First-principles data

formula & space group & system & expt. & method & remark & result \\
\hline
Ba$_2$AgBiO$_6$ & No. 225 & - & - & DFT-r2SCAN & - & shear elastic modulus 32 GPa; Young's modulus (Y) 88 GPa \\
CaIr$_4$B$_4$ & No. 86 & - & - & DFT-r2SCAN & - & principal EFG component V$_{zz}$ at the Ca site 2.42 ×10²¹ V/m²; electric field gradient asymmetry η at the calcium nucleus 0.00; absolute value of eQV_zz/h at the calcium nucleus 2.39 MHz; highest ν$_{NQR}$(Ca) 0.512 MHz; principal EFG component V$_{zz}$ at the B site 1.53 ×10²¹ V/m²; electric field gradient asymmetry η at the boron nucleus 0.61 \\
SrPtAuIn & No. 160 & - & - & DFT-r2SCAN & - & number of 5d electrons per platinum atom in filled states 9.3; centroid of the occupied Pt 5d PDOS (E$_F$ = 0) -2.90 eV; number of 5d electrons per gold atom in filled states 9.7; centroid of the occupied Au 5d PDOS (E$_F$ = 0) -4.78 eV; number of 5s electrons per indium atom in filled states 1.4; centroid of the occupied In 5s PDOS (E$_F$ = 0) -6.09 eV \\
BaCuP$_2$O$_7$ & No. 2 & P 2p3/2 photoelectron line & - & DFT-HSE06 & - & BE relative to the VBM 130.24 eV \\
CaZn$_2$N$_2$ & No. 164 & - & - & ensemble Monte Carlo (on r2SCAN's valleys corrected by HSE06) & - & drop in electron drift velocity from its peak to its value at twice the peak field 36 %; maximum of the electron velocity–field curve 2.68 10⁷ cm/s; electric field to reach 90% of the maximum electron drift velocity 110 kV/cm; Monte Carlo electron mobility along the field 800 cm² V⁻¹ s⁻¹; field E$_{peak}$ of maximum electron drift velocity 160 kV/cm; electron ⟨E⟩ at 300 kV/cm 1.207 eV \\
Pr$_2$NCl$_3$ & No. 72 & p-type transport & - & DFT-HSE06 & - & Seebeck coefficient at room temperature and a carrier concentration of 1e+18 cm⁻³ 719 uV/K; Seebeck coefficient at room temperature and a carrier concentration of 1e+19 cm⁻³ 521 uV/K; Seebeck coefficient at room temperature and a carrier concentration of 1e+20 cm⁻³ 323 uV/K; Seebeck coefficient at room temperature and a carrier concentration of 1e+21 cm⁻³ 135 uV/K \\
CoI$_2$O$_6$ & No. 4 & - & band gap 3.7 eV (powder, optical absorption edge) & HSE12 & - & computed energy band gap 4.67 eV \\
Bi$_2$NiO$_6$ & No. 136 & - & - & r2SCAN+rVV10 & - & bulk modulus K 163 GPa \\
AgCu2NiCl6 & R-3 & - & - & DFT-HSE06 & - & computed single-spin-channel band gap 3.50 eV \\
LiMnP & No. 55 & - & - & DFT-r2SCAN & - & ΔE$_f$ -0.74 eV/atom \\
InSbSe$_3$ (1 0 3) & No. 62 & top layer Se, then Sb, Se, 2 Se, Se, InSe and Sb & - & r2SCAN+rVV10 & - & computed surface electronic gap 0.55 eV \\
Be$_2$Ge$_2$Sb$_3$P & No. 5 & - & - & HSEsol & - & computed energy band gap 0.52 eV \\
Sr3CoSb2O9 & C2/m & - & - & r2SCAN+U & - & hole effective mass along b 6.3 mₑ; hole eff. mass (27° from [10$\bar{1}$]) 10 mₑ; hole eff. mass (30° from [101]) 33 mₑ \\
Sr$_6$Sc$_2$Al$_4$O$_{15}$ & No. 5 & point defect Sc$_{Al}$, 4c site (0.19, 0.04, 0.76), most favorable growth conditions for this defect & - & r2SCAN with HSE06 band edges & further charges may be stable & ΔE$_f$(q = -1) with the Fermi energy at the VBM 6.33 eV; ΔE$_f$(q = -2) with the Fermi energy at the VBM 11.44 eV \\
CaRhNiSi$_2$ (1 0 0) & No. 119 & 5.9 Å thick film & - & DFT-PBEsol & - & computed energy band gap 0.00 eV \\
MgNb4Ru5 & P4/mmm & - & - & DFT-r2SCAN & - & imaginary part of the interband dielectric function at 3 eV 28; imaginary part of the interband dielectric function at 5 eV 16 \\
ErCoGa & No. 62 & - & - & DFT-r2SCAN & - & C11 141 GPa; C12 42.0 GPa; C13 54.9 GPa; C22 185 GPa; C23 67.3 GPa; C33 121 GPa \\
NbRuPtZn & I-4m2 & - & - & DFT-r2SCAN & - & σ$_{abs}$/V for a small spherical nanoparticle in water at λ = 400–700 nm 8.7 μm²/μm³; σ$_{abs}$/V for a small spherical nanoparticle in water at λ = 700–1350 nm 3.4 μm²/μm³ \\
WO$_2$ (tungsten(IV) oxide) & No. 225 & - & - & r2SCAN+U & - & bulk modulus divided by modulus of rigidity 1.62; v$_l$ 6.89 km/s; shear-wave speed c$_s$ 4.01 km/s; average acoustic velocity 4.45 km/s; T$_D$ 612 K; glass limit of κ$_{lat}$ 1.8 W/(m·K) \\
ScCr(BO$_3$)$_2$ & No. 148 & - & - & r2SCAN+U & - & computed energy band gap 3.08 eV \\
Ba$_2$Ca$_2$IBr$_7$ & No. 8 & constrained to the Sr$_2$Ca$_2$IBr$_7$ lattice & - & HSE06+D3(BJ) & - & computed energy band gap 4.67 eV \\
RbSb & No. 14 & - & - & r2SCAN+rVV10 & - & C11 25.8 GPa; C12 9.4 GPa; C13 9.9 GPa; C22 32.2 GPa; C23 10.8 GPa; C33 29.9 GPa \\
Sc$_4$Rh$_2$InGa & No. 166 & - & - & DFT-r2SCAN & - & electric field gradient asymmetry η at the gallium nucleus 0.00; absolute value of eQV_zz/h at the gallium nucleus 1.99 MHz; highest ν$_{NQR}$(Ga) 0.995 MHz \\
ScNbCo$_2$ (1 1 0) & No. 123 & 8.6 Å thick film & - & MGGAC & - & total magnetic moment per atom 0.34 μB/atom \\
Al2(PO4)(OH)3 & C2/m & - & refractive index 1.58 (augelite, at 589 nm, birefringent, single value) & r2SCAN shifted to the HSE06 gap & - & RI at 589 nm (along b) 1.55; refractive index along the a axis at 589 nm 1.56; refractive index n for 589 nm light polarised normal to (001) 1.57 \\
V$_3$Sb$_2$ & No. 12 & - & - & DFT-r2SCAN & - & total magnetic moment per atom 0.38 μB/atom \\
SrAg$_2$Te$_2$ & No. 164 & - & - & DFT (LDA) & - & electron effective mass 0.09 mₑ \\
Ta14AuS2 & R-3 & - & - & DFT-r2SCAN & - & Ta 5d partial density of states at the Fermi level per eV per Ta atom 0.71; Au 5d partial density of states at the Fermi level per eV per Au atom 0.25; S 3p partial density of states at the Fermi level per eV per S atom 0.068 \\
NaHoSe2 & R-3m & - & - & r2SCAN+rVV10 & 4f levels left out & computed energy band gap 2.20 eV \\
Hf$_3$N$_4$ (trihafnium tetranitride) & No. 12 & point defect N$_{i}$, at the allowed chemical potentials that minimize its formation energy & - & r2SCAN with HSE06 band edges & further charges may be stable & formation energy ΔE$_f$ with the Fermi level at the center of the bandgap 3.46 eV \\
NpPu$_2$F$_8$ & No. 12 & - & - & DFT-r2SCAN & - & volume per atom 13.8 A^3/atom \\
Mg$_2$La$_2$Pd & No. 139 & constrained to the Mg$_2$Sc$_2$Pd lattice & - & DFT-HSE06 & - & computed energy band gap 0.00 eV \\